Calculated properties

r²SCAN+rVV10, harmonic, at constant volume run on Gd4Te7 (P2) finished: harmonic heat capacity at 298 K by r2SCAN = 268 J/(mol K)
r²SCAN, harmonic, at constant volume run on Nb4TiC4 (C2/m) finished: harmonic heat capacity at 298 K by r2SCAN = 162.9 J/(mol K)
r²SCAN+rVV10, harmonic, at constant volume run on sulvanite NbCu3Te4 finished: harmonic heat capacity at 298 K by r2SCAN = 191.2 J/(mol K)
r²SCAN, harmonic, at constant volume run on Ca3GeN (Pm-3m) finished: harmonic heat capacity at 298 K by r2SCAN = 113.5 J/(mol K)
r²SCAN, harmonic, at constant volume run on Co2FeAl (Fm-3m) finished: harmonic heat capacity at 298 K by r2SCAN = 87.2 J/(mol K)
r²SCAN+rVV10, harmonic, at constant volume run on GaCuGe2P4 (P-42m) finished: harmonic heat capacity at 298 K by r2SCAN = 172.8 J/(mol K)
r²SCAN, harmonic, at constant volume run on MgSrLiNaF6 (P2_1) finished: harmonic heat capacity at 298 K by r2SCAN = 214 J/(mol K)
r²SCAN, harmonic, at constant volume run on Al7Ni16Zr6 (Fm-3m) finished: harmonic heat capacity at 298 K by r2SCAN = 655 J/(mol K)
r²SCAN+rVV10, harmonic, at constant volume run on CdNa2Te2 (Ibam) finished: harmonic heat capacity at 298 K by r2SCAN = 122.0 J/(mol K)
r²SCAN+rVV10, harmonic, at constant volume run on Au2BaSiSe4 (I222) finished: harmonic heat capacity at 298 K by r2SCAN = 188.0 J/(mol K)
r²SCAN, harmonic, at constant volume run on CaB2C6 (Cmmm) finished: harmonic heat capacity at 298 K by r2SCAN = 98.1 J/(mol K)
r²SCAN, harmonic, at constant volume run on Ge2O7B2 (Cm) finished: harmonic heat capacity at 298 K by r2SCAN = 166 J/(mol K)
r²SCAN, harmonic, at constant volume run on beta-Ga2Se3 (Cc) finished: harmonic heat capacity at 298 K by r2SCAN = 117.5 J/(mol K) [observed: Ga2Se3 (cubic zinc blende with disordered cation vacancies, F-43m): heat capacity = 120.6 J/(mol K) (powder, 298 K, Tian-Calvet and relaxation calorimetry)]
r²SCAN+rVV10, harmonic, at constant volume run on Bi2O3 (Fd-3m) finished: harmonic heat capacity at 298 K by r2SCAN = 104.5 J/(mol K) [observed: Bi2O3 (monoclinic, P21/c): heat capacity = 113.5 J/(mol K) (298 K)]
r²SCAN, harmonic, at constant volume run on MgHgO2 (R-3m) finished: harmonic heat capacity at 298 K by r2SCAN = 79.6 J/(mol K)
r²SCAN, harmonic, at constant volume run on Cd2Na2OTe2 (I4/mmm) finished: harmonic heat capacity at 298 K by r2SCAN = 166.6 J/(mol K)
r²SCAN, harmonic, at constant volume run on LaNiZn (P-62m) finished: harmonic heat capacity at 298 K by r2SCAN = 73.2 J/(mol K)
r²SCAN, harmonic, at constant volume run on Ta4N5 (I4/m) finished: harmonic heat capacity at 298 K by r2SCAN = 166.5 J/(mol K)
r²SCAN, harmonic, at constant volume run on Be2GeSiN4 (I-42m) finished: harmonic heat capacity at 298 K by r2SCAN = 107.2 J/(mol K)